Computed values

When tetragonal Mg-Pd-Cu compound Mg4PdCu (I422, no. 97) is calculated with HSE06 hybrid DFT, the calculated band-gap energy is 0.00 eV.
When rhombohedral KLaS2 (potassium lanthanum sulfide) (R-3m, no. 166) is calculated with CAM-B3LYP, the calculated band-gap energy is 6.38 eV. In the lab, KLaS2 (R-3m) shows a band gap of 3.82 eV (doped, band edge in photoluminescence excitation).
We ran r2SCAN meta-GGA on tetragonal cesium rubidium mercury hydride Cs2RbHgH5 (I4/mcm, no. 140) and found that its calculated band-gap energy is 3.05 eV.
We ran HSEsol+SOC on cubic lithium copper titanium telluride LiCu3TiTe4 (P-43m, no. 215) (+4.5% (111) biaxial strain, out-of-plane dimension fixed) and found that its calculated band-gap energy is 1.70 eV. In experiments on unstrained LiCu3TiTe4 (P-43m), the band gap is 1.34 eV (powder, diffuse reflectance).
When triclinic CuH10As4O16 (P-1, no. 2) is calculated with HSE06 hybrid DFT, the calculated band-gap energy is 4.60 eV.
When monoclinic Ta-Pd-Pt compound Ta2Pd3Pt2 (C2/m, no. 12) is calculated with r2SCAN meta-GGA, the calculated band-gap energy is 0.00 eV.
We ran DD-r2SCANH on tetragonal LiNa2BN2 (I4/mmm, no. 139) and found that its calculated band-gap energy is 3.56 eV.
We ran r2SCAN meta-GGA on GaN (R3m) (+0.8% biaxial strain in the (0001) plane) and found that its calculated band-gap energy is 2.12 eV. In experiments on unstrained GaN (hexagonal, P63mc), the band gap is 3.44 eV (298 K).
When PuCl3 (R-3) is calculated with HSE06 hybrid DFT, the calculated band-gap energy is 3.46 eV.
When trigonal AcCrGeO6 (P-31c, no. 163) is calculated with HSE06 hybrid DFT, the calculated band-gap energy is 2.36 eV.
We ran r2SCAN+U+rVV10 on rhombohedral ordered Na0.5Li0.5MnBr3 (R3, no. 146) and found that its calculated band-gap energy is 4.06 eV.
When orthorhombic BaNb2O6 (barium metaniobate) (Pmma, no. 51) (+1.2% biaxial strain parallel to (001)) is calculated with B3LYP, the calculated band-gap energy is 3.55 eV. In the lab, unstrained BaNb2O6 (C2221) shows a band gap of 3.77 eV (powder, diffuse reflectance).
When cubic lithium copper fluoride LiCu2F4 (Fd-3m, no. 227) (in the unit cell of LiAg2F4) is calculated with WC, the calculated band-gap energy is 0.00 eV.
We ran B1WC on monoclinic zirconium molybdate (C2/c, no. 15) (-0.8% uniaxial strain parallel to [010]) and found that its calculated band-gap energy is 4.28 eV.
When rhombohedral Sr2O(CN2) (R-3m, no. 166) is calculated with HSE06 hybrid DFT, the calculated band-gap energy is 4.91 eV.
When tetragonal ordered PbS0.25Se0.5Te0.25 (I-42m, no. 121) is calculated with HSE12s, the calculated band-gap energy is 0.93 eV.
We ran HSEsol on monoclinic lithium chromium sulfide LiCrS2 (C2/m, no. 12) (under 3 GPa) (remark: doubtful: the k-points may have missed a band edge, or a crossing of bands) and found that its calculated band-gap energy is 2.06 eV.
When trigonal sodium aluminum selenide NaAlSe2 (P-3m1, no. 164) is calculated with DD-r2SCANH, the calculated band-gap energy is 3.17 eV.
When a (11-20)-oriented surface of trigonal CdGeTeO6 (P312, no. 149) (t_film = 10.1 Å) is calculated with HISS, the calculated band-gap energy is 3.36 eV.
When cubic Cu2O3 (copper(III) oxide) (Ia-3, no. 206) is calculated with HSE06 hybrid DFT, the calculated band-gap energy is 0.95 eV.
When tetragonal tungsten cobalt silicide WCo3Si5 (I-4m2, no. 119) (-0.8% biaxial strain parallel to (001)) is calculated with MS-B86bl, the calculated band-gap energy is 0.00 eV.
When the (100) surface of Ag2S3 (Fdd2) (12.0 Å film) is calculated with GGA-PBEsol, the calculated band-gap energy is 0.91 eV.
We ran AM05 on W3MoGe2Si6 (Pm) and found that its calculated band-gap energy is 0.00 eV.
We ran HSE06 hybrid DFT on rhombohedral rubidium rhodium telluride RbRhTe2 (R-3m, no. 166) (in the unit cell of KRhTe2) and found that its calculated band-gap energy is 1.12 eV.